Calculated properties

Q: What does DFT-PBE give for rock salt LaP (Fm-3m)?
A: The density ρ is 5.09 g/cc, the formation energy ΔE<sub>cp</sub> relative to the most competing phases is -305 meV/atom, the energy of cohesion is 5.45 eV/atom and the N(E<sub>F</sub>) is 0.05 per eV per atom.
In the lab, it shows a density of 5.22 g/cm³ and a cohesive energy of 1050 kJ/mol, or 5.441 eV per atom (heats of formation).

Task: estimate the DFT-PBEsol result for TiLi2Al (Fm-3m).
Answer: resistivity ρ at 300 K 47.7 μΩ·cm

Q: What does r2SCAN+rVV10 give for Ag<sub>5</sub>SbTe<sub>4</sub> (Cmc2<sub>1</sub>)?
A: The net spin moment is 0.00 Bohr magnetons per atom.

Task: estimate the DFT-r2SCAN result for SnAu<sub>2</sub>Li (Fm-3m).
Answer: formation energy from the elements -0.35 eV/atom

Task: estimate the r2SCAN+rVV10 result for AgRuF6 (R-3).
Answer: density ρ 4.84 g/cc and energy of cohesion 3.75 eV/atom

Task: estimate the EAM (force field) result for a Ni<sub>4</sub>Fe(100) slab (C2/m) (film 7.2 angstroms in thickness).
Answer: γ<sub>surf</sub> 1.96 J/m²

Task: estimate the DFT-r2SCAN result for PdTh<sub>2</sub> (I4/mcm).
Answer: volume per atom 26.6 Å³ per atom
Experimentally, PdTh2 (I4/mcm) has a volume of 26.55 Å³/atom (diffraction).

Task: estimate the DFT-PBE result for VNbK<sub>2</sub>F<sub>6</sub> (Fm-3m).
Answer: site magnetic moment (max.) 2.17 Bohr magnetons and magnetisation μ<sub>0M</sub> 0.00 T